{"formula": "ScPd2ZnAl2", "sg": "P-3m1", "xc": "r2SCAN", "reflectance at 450 nm [%]": 44, "reflectance at 550 nm [%]": 52, "reflectance at 633 nm [%]": 63, "reflectance at 650 nm [%]": 64}
{"formula": "Rh2Cu3Zn3", "sg": "Pmmm", "xc": "r2SCAN", "width of the hyperbolic region [eV]": 0.00, "interband ε2 averaged over 800–2500 nm": 21}
{"formula": "tetragonal CuInSe2(110)/tetragonal CuInS2(110) stack", "xc": "r²SCAN+rVV10", "W_sep [J/m^2]": 1.22, "shortest interatomic distance across the interface [Å]": 2.23, "potential step due to the interface dipole [eV]": 0.01}
{"formula": "Mn2Ni3IrGa2", "sg": "P-4m2", "xc": "r2SCAN", "absolute local spin moment on Mn including SOC [Bohr magnetons]": 3.65, "absolute local spin moment on Ir including SOC [Bohr magnetons]": 0.35, "net spin magnetic moment including spin–orbit interaction [μB per formula unit]": 9.47}
{"formula": "C15H13Cl3EuN3O", "sg": "P-1", "xc": "r²SCAN+rVV10", "shortest H–O distance [Å]": 0.98, "shortest H–C distance [Å]": 1.08, "shortest N–C distance [Å]": 1.34, "shortest H–Cl distance [Å]": 2.19, "shortest Eu–O distance [Å]": 2.48}
{"formula": "BiMgNi2O6", "sg": "R3", "xc": "r²SCAN+rVV10", "remark": "the magnetic order is undecided", "maximum local magnetic moment [Bohr magnetons]": 1.31, "saturation magnetization [T]": 0.33, "modulus of the electron spin polarization P(EF) [%]": 100, "energy of the lowest non-ferromagnetic order relative to the ferromagnetic state [meV per magnetic atom]": 4}
{"formula": "ZnSe", "sg": "R-3m", "xc": "HSE06+D3", "electron effective mass m* [m0]": 0.19, "lab value": "ZnSe (phase not stated): electron mass = 0.17 m_e (300 K, zincblende and wurtzite not distinguished)"}
{"formula": "ScMgNi2", "sg": "P4/mmm", "xc": "r2SCAN", "ρλ product along the least favorable axis [×10⁻¹⁶ Ω m²]": 9.91}
{"formula": "CoFe2(PO4)3", "sg": "R-3c", "xc": "r²SCAN+U", "Co-site Vzz [×10²¹ V/m²]": -20.9, "cobalt electric field gradient (EFG) asymmetry parameter": 0.05, "Co quadrupolar coupling constant CQ (absolute value) [MHz]": 213, "highest nuclear quadrupole resonance frequency of cobalt [MHz]": 45.5, "Fe-site Vzz [×10²¹ V/m²]": 2.24, "iron electric field gradient (EFG) asymmetry parameter": 0.02}
{"formula": "HfTaPtSe6", "sg": "P3m1", "xc": "rVV10", "average volume per atom [Å^3/atom]": 23.8}
{"formula": "Rh2PdIn3", "sg": "P-3m1", "xc": "r2SCAN", "average volume per atom [Å^3/atom]": 16.8}
{"formula": "WMoN4", "sg": "P-6m2", "xc": "r2SCAN", "density [g/cc]": 9.81, "cohesive energy of the solid [eV atom⁻¹]": 5.84}
{"formula": "trigonal Te", "sg": "P3121", "case": "Te vacancy, in the growth that favours it most", "xc": "r²SCAN+rVV10 with HSE06 band edges", "remark": "further charges may be stable", "defect formation enthalpy with the Fermi energy at midgap [eV]": 0.99}
{"formula": "Y3NiZn3", "sg": "Imm2", "xc": "r2SCAN", "net magnetization [μB per atom]": 0.07}
{"formula": "ZrTi3Si4", "sg": "Cm", "case": "-2% uniaxial strain along [100]", "xc": "r2SCAN", "a-axis length [Å]": 7.039, "length of lattice vector b [Å]": 7.338, "cell length c [Å]": 5.087, "density [g/cc]": 4.678, "mean nearest-neighbor separation [Å]": 2.491, "minimum first-shell coordination distance d_min of Zr [Å]": 2.619}
{"formula": "Mn2FeGe3", "sg": "Cmmm", "xc": "PBEsol+DMFT at 600 K with a fixed double counting", "magnetic-ion character at the poorer band edge in DMFT, set to 0 if gapless or if a wide band determines the gap [%]": 0.00}
{"formula": "NbAl", "sg": "P21/m", "xc": "r2SCAN", "speed of sound (shear waves, polycrystal) [km/s]": 3.348, "θD from the mean sound velocity [K]": 436.1}
{"formula": "MnFe", "sg": "Pmma", "xc": "mBEEF", "remark": "doubtful: it includes the strain energy of another functional's geometry", "ΔEf [eV atom⁻¹]": 0.47}
{"formula": "Mg4PdGa3", "sg": "P4/mmm", "xc": "r2SCAN", "reflectance at 450 nm [%]": 66, "reflectance at 550 nm [%]": 80, "reflectance at 633 nm [%]": 84, "reflectance at 650 nm [%]": 85}
{"formula": "Lu2PdAg", "sg": "P4/mmm", "case": "with the lattice vectors of Y2PdAg", "xc": "BLYP+U", "density of states within about 0.2 eV of the Fermi energy [states/eV per atom]": 0.733}
{"formula": "copper(I) azide", "sg": "I41/amd", "case": "conduction electrons", "xc": "r²SCAN+SOC", "remark": "The undoped crystal's own electrons and holes change the coefficient by 10 μV/K or more up to 10¹⁸ per cm³ at 900 K, and the second set's often at heavier doping and lower temperature too. Those values hang on the gap, and on giving electrons and holes the same relaxation time. r2SCAN usually makes a gap too narrow. HSE06 gives these bands a gap of 2.03 eV", "maximum S²σ/τ at 300 K for abs(S) ≥ 100 μV/K [×10¹⁰ W/(m K² s)]": 13}
{"formula": "VRu3Ge2", "sg": "P4/mmm", "case": "(101) surface, 5.7 Å film", "xc": "r2SCAN", "net magnetization [μB per atom]": 0.00}
{"formula": "CsInSnBr4", "sg": "I4mm", "xc": "r²SCAN+rVV10 shifted to the HSE06 gap", "ordinary refractive index at 589 nm": 2.41, "index of refraction for c-polarized light (589 nm)": 2.27}
{"formula": "HfZr3S6Se2", "sg": "P3m1", "xc": "MACE-MPA-0 (machine-learned potential)", "remark": "doubtful: it includes the strain energy of another functional's geometry", "ΔEf [eV atom⁻¹]": -1.47}
{"formula": "Zr5Ti5Ge6", "sg": "Amm2", "xc": "r2SCAN", "Zr-4d N(EF) per eV per Zr atom": 0.50, "Ti-3d N(EF) per eV per Ti atom": 0.93, "Ge-4s N(EF) per eV per Ge atom": 0.004, "Ge-4p N(EF) per eV per Ge atom": 0.060}
{"formula": "orthorhombic YScO3(100)/WS2 monolayer stack", "xc": "r²SCAN+rVV10", "remark": "an idealized interface; this method failed its lab check", "inverse areal capacitance of the interface with ions free to relax [m²/F]": 4.6, "extra SiO₂-equivalent thickness with electronic and lattice screening [Å]": 1.6}
{"formula": "Sc7GaN8", "sg": "I4/mmm", "xc": "LDA", "remark": "doubtful: it includes the strain energy of another functional's geometry", "ΔEf [eV atom⁻¹]": -2.12}
{"formula": "C17H8Fe2O5", "sg": "P-1", "xc": "HSE06", "calculated bandgap energy [eV]": 2.94}
{"formula": "Pd2Sc23Ga7O48", "sg": "P1", "case": "pH: 7", "xc": "a Pourbaix diagram (r²SCAN, with tabulated energies of ions and oxides)", "energy above the Pourbaix hull at pH = 7 and E = 1.23 V [eV atom⁻¹]": 0.03, "dissolved plus gaseous atom fraction on an O- and H-free basis (pH = 7, E = 1.23 V) [%]": 0.00, "Pilling–Bedworth ratio for the O-containing solids formed at pH 7 and 1.23 V": 1.0}
{"formula": "VS2H", "sg": "R3m", "case": "on the lattice of TaS2H", "xc": "rVV10", "calculated bandgap energy [eV]": 0.35}
{"formula": "BeCu2SnSe4", "sg": "C2", "xc": "PBEsol", "remark": "doubtful: it relaxed to a cell whose proportions differ from the given one's by over 8%", "average volume per atom [Å^3/atom]": 21.2}
{"formula": "PdTi3Se6", "sg": "R-3", "xc": "r2SCAN", "average Pd Bader charge [e]": 0.21, "average Ti Bader charge [e]": 1.66, "average Se Bader charge [e]": -0.87}